PET-MAD-S 1.6 (machine-learned potential) run on Ru2Cu7Al3 (P3m1) finished: isotropic shear modulus μ (Hill approximation) = 48.85 GPa, isotropic Young's modulus in the Voigt–Reuss–Hill (VRH) scheme = 132.6 GPa, elastic constant C11 = 270.7 GPa, elastic constant C12 = 112.5 GPa, elastic constant C13 = 82.82 GPa, elastic constant C33 = 294.7 GPa
PBEsol run on anti-Ruddlesden–Popper Ca4As2O (I4/mmm), +0.75% biaxial strain in the (100) plane finished: orientationally averaged effective hole mass (harmonic average) = 0.346 m₀, strain energy = 1.010 meV atom⁻¹, average in-plane stress (tensile positive) = 1.060 GPa
DD-RSH-CAM run on Cu3Ga3Te4Se2 (C2), Co at the Cu position, 4c (0.13, 0.51, 0.38) finished: (1+/0) charge transition level above the VBM = 1.56 eV, (1+/0) charge transition level below the CBM = 0.11 eV
PBEsol run on RbAgGe2 (P4/mmm) finished: mean atomic volume = 47.1 Å^3/atom
r2SCAN run on Y2Ir3PdGa4 (P-4m2) finished: spectral width of the hyperbolic regime = 0.00 eV, avg. Im ε_inter for λ from 800 to 2500 nm = 39
r2SCAN run on PbSiO4 (C2221) finished: minimum optical phonon frequency ω_min at the Γ point (imaginary modes negative) = 36.32 cm⁻¹
r²SCAN+rVV10 run on CuH2C10O4F12 (P-1) finished: B_0 = 13 GPa
r2SCAN run on InGaS3 (P61) finished: r²SCAN bandgap excluding SOC = 2.62 eV; vs lab value: band gap 2.73 eV (imaging spectroscopic ellipsometry)